{"compound": "Ta3Nb2W3", "space_group": "Immm, No. 71", "method": "r²SCAN", "computed band-gap energy (incl. SOC) [eV]": 0.00}
{"compound": "MgCoF4", "space_group": "I41md, No. 109", "method": "r2SCAN+U", "band gap pressure coefficient [meV/GPa]": -13.3, "computed bandgap volume deformation potential αV [eV]": 1.46, "computed slope of the minimum direct gap vs. ln(V/V0) [eV]": 1.32, "volume dependence of the magnetic moment, ∂ln m/∂ln V": 0.02, "inverse volume compressibility [GPa]": 109}
{"compound": "Sc2IrAu", "space_group": "P4/mmm, No. 123", "method": "r²SCAN", "interband imaginary permittivity ε″ at 0.5 eV": 38, "interband imaginary permittivity ε″ at 0.75 eV": 29, "interband imaginary permittivity ε″ at 1 eV": 17, "interband imaginary permittivity ε″ at 1.25 eV": 15, "interband imaginary permittivity ε″ at 1.5 eV": 16, "interband imaginary permittivity ε″ at 2 eV": 8.5}
{"compound": "Y4ZnGe3", "space_group": "Pmm2", "method": "r²SCAN", "E_form [eV atom⁻¹]": -0.86}
{"compound": "InS", "space_group": "P-6m2, No. 187", "method": "r2SCAN+rVV10 and r2SCAN", "largest thickness-shear coupling k² [%]": 0.0, "largest effective e31 of a substrate-clamped film [C/m²]": 0.02, "maximum energy harvesting figure of merit [GPa]": 0}
{"compound": "WN(0001)/CuAlSe2(103) junction", "method": "r2SCAN+rVV10", "shortest interatomic distance across the interface [Å]": 2.51, "dipole-induced potential shift at the interface [eV]": -0.0976}
{"compound": "Mn3IrSi", "space_group": "P213, No. 198", "system": "193Ir Mössbauer parameters", "method": "r²SCAN", "Ir Mössbauer isomer shift with respect to iridium metal [mm/s]": 0.74}
{"compound": "RbCo5S8", "space_group": "C2/m, No. 12", "method": "r²SCAN", "distance to the convex hull [meV/atom]": 15, "cohesive energy of the solid [eV atom⁻¹]": 4.03, "density ρ [g cm⁻³]": 4.62}
{"compound": "Zn2Al2S5", "space_group": "P21, No. 4", "method": "r2SCANh", "ε∞": 4.67, "lowest zone-center optical phonon frequency [cm⁻¹]": 78, "highest Γ-point phonon frequency including LO–TO splitting [cm⁻¹]": 518}
{"compound": "maricite-type NaFePO4", "method": "r2SCAN+U", "electron DOS mass mde [m_0]": 9.5, "effective density of states at the conduction band edge at 300 K [cm⁻³]": 7.3e+20, "energy offset of the next same-spin conduction band [eV]": 0.13, "effective mass of a hole (m*h) [m_0]": 29, "hole DOS mass mdh [m_0]": 23, "hole effective density of states (Nv) at 300 K [cm⁻³]": 2.8e+21}
{"compound": "Ag3PS4", "space_group": "P-43n, No. 218", "system": "holes", "method": "r2SCAN + spin-orbit coupling", "remark": "The undoped crystal's own electrons and holes change the coefficient by 10 μV/K or more up to 10¹⁸ per cm³ at 900 K, and the second set's often at heavier doping and lower temperature too. Those values hang on the gap, and on giving electrons and holes the same relaxation time. r2SCAN usually makes a gap too narrow. HSE06 gives these bands a gap of 1.86 eV", "thermoelectric power (TEP) at 300 K with doping of 1e+18 per cubic centimetre [μV K⁻¹]": 628, "thermoelectric power (TEP) at 300 K with doping of 1e+19 per cubic centimetre [μV K⁻¹]": 430, "thermoelectric power (TEP) at 300 K with doping of 1e+20 per cubic centimetre [μV K⁻¹]": 238, "thermoelectric power (TEP) at 300 K with doping of 1e+21 per cubic centimetre [μV K⁻¹]": 85}
{"compound": "Cd3Hg2ZnTe6", "space_group": "Cm, No. 8", "method": "PBEsol0", "computed direct band gap [eV]": 1.375}
{"compound": "Fe2GaC", "space_group": "P-6m2, No. 187", "system": "biaxial ε∥ = -3%, (10-10) plane", "method": "PBEsol+DMFT", "maximum dynamically screened moment of a d shell in the paramagnetic state [Bohr magnetons]": 0.643, "largest instantaneous d-shell magnetic moment [Bohr magnetons]": 1.802, "ratio of the quasiparticle effective mass to the band mass": 1.893}
{"compound": "wurtsalt ZnZrN2", "method": "r²SCAN", "ε∞": 7.94, "ionic contribution to the dielectric constant": 28.7, "optical refractive index": 2.82, "birefringence": 0.289, "optical reflectivity at photon energies below Eg": 0.227, "electronic polarizability [Å³ per formula unit]": 8.19}
{"compound": "Mn3Co (110) surface", "space_group": "Fm-3m, No. 225", "system": "7.9-Å-thick slab", "method": "HSE", "net magnetization [μ_B/atom]": 3.54}
{"compound": "KCdAs", "space_group": "P4/nmm, No. 129", "method": "r2SCAN+rVV10", "remark": "without LO-TO splitting", "highest-frequency Γ mode without LO–TO splitting [cm⁻¹]": 178}
{"compound": "ErMg2", "space_group": "P63/mmc, No. 194", "method": "r²SCAN", "width of the photon-energy range with hyperbolic dispersion [eV]": 0.00, "average imaginary part of the interband relative permittivity (800–2500 nm)": 42}
{"compound": "W3Fe", "space_group": "Fm-3m, No. 225", "method": "SevenNet-l3i5 (machine-learned potential)", "remark": "not the ground state", "V/N [A^3/atom]": 15.3}
{"compound": "Li2UMo2O10", "space_group": "P-1", "method": "r²SCAN", "E_form [eV atom⁻¹]": -2.52, "experimental value": "formation enthalpy = -3456 kJ/mol (powder, 298 K, HF solution calorimetry)"}
{"compound": "beta-SnB4O7", "method": "r²SCAN", "elastic stiffness C44 [GPa]": 103, "elastic stiffness C55 [GPa]": 131, "elastic stiffness C66 [GPa]": 127}
{"compound": "Pd2Cu2AgAu2", "space_group": "C2/m, No. 12", "method": "r²SCAN", "R(450 nm) [%]": 53, "R(550 nm) [%]": 57, "R(633 nm) [%]": 62, "R(650 nm) [%]": 63}
{"compound": "LiCuSe", "space_group": "F-43m", "method": "PET-OMat-S (machine-learned potential)", "K0 [GPa]": 67}
{"compound": "NiSi(011)/Ni3B(010) junction, lattice match 3", "method": "r2SCAN+rVV10", "work of interfacial separation [J m-2]": 4.40, "shortest interatomic distance across the interface [Å]": 2.12, "work function difference (NiSi minus Ni3B) [eV]": -0.135}
{"compound": "K2MgF4", "space_group": "I4/mmm, No. 139", "method": "r2SCAN+U, scaled to measurement", "r2SCAN+U-derived photon energy of Mn(II) emission [eV]": 1.94}